First-principles data

As measured, CuP2 (P21/c) has a volume of 16.14 Å³/atom (diffraction). With r²SCAN, we obtain for CuP2 (P21/c) an average volume per atom of 16.0 Å³ per atom.
With r²SCAN+rVV10 with HSE06 band edges, we obtain for an indium-on-cadmium substitution (InCd) in MgCd3S4 (P-43m, No. 215) (in the growth that favours it most) a formation energy with the Fermi level at midgap of -0.48 eV.
With rev-vdW-DF2, we obtain for CrFe2Ni5 (I4/mmm, No. 139) (remark: doubtful: it includes the strain energy of another functional's geometry) a formation energy of -0.01 eV atom⁻¹.
With r²SCAN + spin-orbit coupling, we obtain for Rb2Ni2PtSe4 (Fmmm, No. 69) a valence-band spin splitting of 0.00 meV, a valence-band spin-splitting coefficient α of 0.00 eV Å, a conduction-band spin splitting of 0.00 meV and a conduction-band spin-splitting coefficient α of 0.00 eV Å.
Calculations on Sr6InCr(BO3)6 (R-3, No. 148) with r²SCAN+U yield a lattice vibrational free energy at 50 K of 89 meV/atom, a lattice vibrational free energy at 100 K of 87 meV/atom, a lattice vibrational free energy at 200 K of 79 meV/atom, a lattice vibrational free energy at 298 K of 64 meV/atom, a lattice vibrational free energy at 600 K of -15 meV/atom and a lattice vibrational free energy at 1000 K of -171 meV/atom.
With r²SCAN, we obtain for the (110) Ag2MgGeTe4 surface (I-4, No. 82) (remark: on (110), next to Ag, Mg and Te) a r2SCAN activation energy for H2 dissociation from the gas phase of 1.019 eV, an Ea(H2* dissociation, r2SCAN) of 1.15 eV, a r2SCAN transition-state energy for H2 dissociation of 1.02 eV and an E_ads(dissociated H2, adjacent fragments, r2SCAN) of 0.39 eV.
Calculations on SrCaTe4 (P4/nbm, No. 125) (+1.6% uniaxial strain along [110]) with vdW-DF3-opt1 yield a strain energy of 2.303 meV/atom and a σ_uniaxial (tensile > 0) of 1.427 GPa.
With r²SCAN, we obtain for Be2(BO3)I (R-3c, No. 167) a ratio of bulk to shear moduli (K/G) of 2.28, a longitudinal wave speed cL of 6.39 km/s, a vt of 3.36 km/s, an average sound velocity of 3.76 km/s, a Debye temperature TD of 458 K and a minimum lattice thermal conductivity of 1.2 W/(m·K).
Calculations on K2MnCl6 (potassium hexachloromanganate(IV)) (Fm-3m, No. 225) with r²SCAN+U yield a minimum Mn–Cl interatomic distance of 2.29 Å and a minimum K–Cl interatomic distance of 3.44 Å.
With r²SCAN+rVV10, we obtain for the (110) surface of CdIn2S4 (Fd-3m) (remark: may be polar) a surface energy per unit area of 0.73 J/m^2.
Calculations on TiCo3 (Pm-3m, No. 221) (on the lattice of ZrCo3) with r²SCAN (remark: doubtful) yield a DOS within ~0.2 eV of EF of 0.748 states/eV per atom, an average vF of 2.673 10⁵ m/s, a spin polarisation near the Fermi level of -90.81 %, a modulus of rigidity (Hill average) of 47.91 GPa, a Young's modulus (Voigt–Reuss–Hill average) of 123.1 GPa and a c11 of 114.7 GPa.
Calculations on NbWO5 (Pnma, No. 62) with r²SCAN+U yield a formation energy of -2.54 eV atom⁻¹.
With r²SCAN+rVV10, we obtain for 61.5HfO2·35.9SrO·2.6Sc2O3 glass (remark: a learned potential made the glass) an average BEC of Hf of 4.61 e, an average BEC of O of -2.37 e, an average BEC of Sc of 3.58 e and an average BEC of Sr of 2.56 e.
Calculations on 4H-SiC covered by a-B0.8Hf0.2O1.6 with r²SCAN with hybrid band edges (remark: a learned potential made the glass) yield a valence-band offset (4H-SiC minus B0.8Hf0.2O1.6) of 3.433 eV.
Calculations on Ag3SiTe4 (I-42m) with r²SCAN+rVV10 yield a formation energy of -0.05 eV atom⁻¹.
With SevenNet-l3i5 (machine-learned potential), we obtain for Ag8Al (I4/mmm, No. 139) (+3% biaxial strain in the (110) plane, other dimensions held) a lowest q = 0 optical phonon frequency ν_opt (minus sign if imaginary) of 58.87 1/cm.